Simulation summary

Calculations on the point defect Si_Cr in TiCr2 (Fd-3m, #227) (1 of 16 replaced) with HSE12s yield a density of states within about 0.4 eV of the Fermi energy of 0.595 states/eV per atom.
Calculations on CdI2-type silicon(IV) sulfide (P-3m1, #164) (under uniaxial strain of -1% in the [11-20] direction) with PBEsol+D3(BJ) yield a mean atomic volume of 17 Å³/atom. In experiments on unstrained SiS2 (I-42d), the volume is 21.34 Å³/atom (diffraction).
Calculations on six-layer hexagonal barium ruthenium trioxide with r2SCAN yield a mean atomic volume of 13 Å³/atom. Experimentally, BaRuO3 (R-3m) has a volume of 13.78 Å³/atom (diffraction).
Calculations on NaBaRu2O8 (C2/m, #12) with r2SCAN yield a computed band-gap energy of 0.0 eV.
Calculations on Ag4TeS5 (I4/m, #87) with r²SCAN+rVV10 yield a B0 of 80 GPa.
With r2SCAN, we obtain for the point defect In_Cd (site 3 of 3) in MgCd5Te6 (P2, #3) (1 of 10 replaced) a computed widest band gap in the vicinity of the Fermi level of 1.074 eV and a computed gap between the highest occupied and lowest unoccupied levels of 0.000 eV.
With r2SCAN, we obtain for Y3Mg3PdCuGa (P-6, #174) a resistivity × MFP, worst axis of 24.3 ×10⁻¹⁶ Ω m².
Calculations on CsZn2In2F7 (R32) with r2SCAN yield a mh (∥ ab) of 0.54 m_e and a c-axis hole effective mass of 1.9 m_e.